cubic rubidium hexaiodotellurate(IV) (Fm3̄m, no. 225) | HSE06 | computed minimum vertical gap between the valence and conduction bands: 2.26 eV
tetragonal HfNbMn₂(110) surface (P4/mmm, no. 123), d_slab = 6.5 Å | r2SCAN (remark: doubtful) | surface energy σ: 1.91 J m-2
hexagonal Rh₆Ge₂Si (P6̄2m, no. 189) | r2SCAN | lightness (L*): 80 | colour parameter a*: 4 | yellowness (b*): 5 | CIELAB chroma: 6
tetragonal MgCd₂ZnSi₄As₈ (P4̄, no. 81), light: 638, lifetime: 1, gap: HSE06, bands: semilocal | AMSET (on r²SCAN's bands) | electron drift mobility in the PV cell: 953.3 cm2/V·s | hole mobility in the cell: 254.3 cm2/V·s
orthorhombic BaAgIn (Pnma, no. 62) | r2SCAN | average QTAIM atomic volume of Ba: 29.1 Å³ | average QTAIM atomic volume of Ag: 29.2 Å³ | average QTAIM atomic volume of In: 30.9 Å³
CaMg2VF8 (Cmmm), at 600 K | r²SCAN+U | third-order force as a percentage of the second-order force for classical thermal displacements: 28 | four-phonon percentage of the total scattering rate of heat-carrying phonons: 23 | 100 × κC/(κP + κC): 19
ZrSiO4 (I41/amd), Al on Si's site next to N on O's site | PBE0 (remark: the host may rearrange around N_O(+4)) | binding energy for (Al_Si–N_O)⁺³ from Al_Si⁻¹ + N_O⁺⁴ (positive if bound): 3.83 eV
orthorhombic dibismuth triselenide | r²SCAN+rVV10 | volume per atom: 28.4 Å³ per atom [expt.: volume 28.11 Å³/atom (diffraction)]
cubic ordered InSb₀.₂₅As₀.₇₅ (P4̄3m, no. 215), neutral indium-site vacancy, in the indium-rich limit | r²SCAN+rVV10 | formation energy before geometry optimization: 3.95 eV
Ba3Mg2 (P-3m1) | r2SCAN | imaginary dielectric function ε2 (interband only) at 3 eV: 6.8 | imaginary dielectric function ε2 (interband only) at 5 eV: 1.8
monoclinic K₃AuI (P2₁/m, no. 11) | r²SCAN+rVV10 | density of states at the Fermi level: 0.24 per eV per atom
YTiN (C2) | r2SCAN | crystal density: 5.07 g/cc | decomposition energy ΔEd (compound minus competing phases): 64 meV/atom | atomization energy per atom: 5.85 eV atom⁻¹ | D(EF): 0.44 per eV per atom
tetragonal InRuSbO₆ (P4₂nm, no. 102) | r2SCAN | E_hull: 45 meV/atom | atomization energy per atom: 4.64 eV atom⁻¹ | crystal density: 6.84 g/cc | formation enthalpy with spin-orbit coupling: -1.497 eV atom⁻¹
tetragonal strontium magnesium molybdenum oxide(001) surface, top layer MgMoO₄, then Sr₂O₂, from the bulk band edges | r2SCAN | E_vac − E_CBM: 3.80 eV
La4ZnAg2Ga (R3m), R3m order with 25% unlike pairs | BEEF-vdW (remark: doubtful: it includes the strain energy of another functional's geometry) | formation enthalpy: -0.37 eV atom⁻¹
hexagonal Ba₃Pd₂Ga₄ (P6̄m2, no. 187) | r2SCAN | electron occupation of the 5p subshell per barium atom: 6.0 | DOS-weighted average of E − EF over occupied Ba 5p states: -13.70 eV | electron occupation of the 4d subshell per palladium atom: 9.5 | DOS-weighted average of E − EF over occupied Pd 4d states: -2.94 eV | electron occupation of the 4s subshell per gallium atom: 1.3 | DOS-weighted average of E − EF over occupied Ga 4s states: -6.16 eV
tetragonal Mg₃₀FeSnO₃₂ (P4/mmm, no. 123) | r²SCAN+U | average Bader charge of Mg: 1.74 e | average Bader charge of Fe: 1.37 e | average Bader charge of Sn: 1.38 e | average Bader charge of O: -1.72 e
tetragonal AgIn₃P₂Se₂ (P4̄m2, no. 115) | r²SCAN+rVV10 | electric field gradient Vzz at Ag: -4.09 ×10²¹ V/m² | EFG asymmetry parameter η at the Ag site: 0.00 | electric field gradient Vzz at P: 0.116 ×10²¹ V/m² | EFG asymmetry parameter η at the P site: 0.97 | electric field gradient Vzz at Se: -18.9 ×10²¹ V/m² | EFG asymmetry parameter η at the Se site: 0.49
CrB-type calcium monosilicide | PBEsol | DOS within ~0.2 eV of EF: 0.479 states/eV per atom | average electron speed at the Fermi level: 3.721 10⁵ m/s | polycrystalline shear modulus in the Voigt-Reuss-Hill approximation: 40.97 GPa | E_VRH: 99.09 GPa | Hill-averaged Poisson ratio: 0.209 | longitudinal sound speed in the polycrystalline material: 6.741 km s⁻¹
CdAg6Al (P-6m2) | r2SCAN | DOS within ~0.2 eV of EF: 0.320 states/eV per atom
hexagonal CaAuAs (P6̄2m, no. 189) | PBEsol | formation enthalpy: -0.85 eV atom⁻¹
trigonal ordered Cd₀.₅Zn₀.₅Se (P3m1, no. 156) | r²SCAN+rVV10 and r²SCAN | stiffness coefficient c11: 83.0 GPa | stiffness coefficient c12: 46.4 GPa | stiffness coefficient c13: 40.7 GPa | stiffness coefficient c33: 110 GPa | stiffness coefficient c44: 16.1 GPa | stiffness coefficient c14: 0.3 GPa
tetragonal ordered Mg₀.₅Cd₀.₅Se (I4₁/amd, no. 141) | HSE06 | formation enthalpy: -0.99 eV atom⁻¹
FeCoHf metallic glass (atomic ratio Fe:Co:Hf = 54:28:18) | r2SCAN (remark: a learned potential made the glass) | volumetric mass density: 9.86 g/cc
rhombohedral Ca₂YSbO₆(112̄0) surface (R3̄, no. 148), top layer O, then O and O | r2SCAN | surface energy σ: 1.28 J m-2
C4H5N3O2 (P1), -1.5% uniaxial strain along [100] | r²SCAN+rVV10 | computed energy gap: 2.37 eV
orthorhombic Cr₄Tc₂NiAl₂B₆(111) surface (Cmmm, no. 65), treated as non-magnetic | PBEsol | surface energy σ: 2.64 J m-2
orthorhombic Be₈HfSc₃ (Fmmm, no. 69) | PET-MAD-S 1.6 (machine-learned potential) (remark: without LO-TO splitting) | highest-frequency Γ mode without LO–TO splitting: 538 1/cm
tetragonal Sc₅Pd₄Cu (P4/mmm, no. 123) | r2SCAN | lightness (L*): 70 | colour parameter a*: 8 | yellowness (b*): 23 | CIELAB chroma: 25
skutterudite IrAs₃(100)/tetragonal NdOBr(001) interface | r²SCAN+rVV10 | work of separation: 0.30 J m-2 | minimum interfacial distance: 3.44 Å | interfacial dipole energy: -0.06 eV
rhombohedral LaHBrI (R3m, no. 160) | LAK | hole effective mass (harmonic mean over directions): 1.386 mₑ
orthorhombic BaYMnO₄ (Pnma, no. 62) | r²SCAN+U | formation enthalpy: -3.07 eV atom⁻¹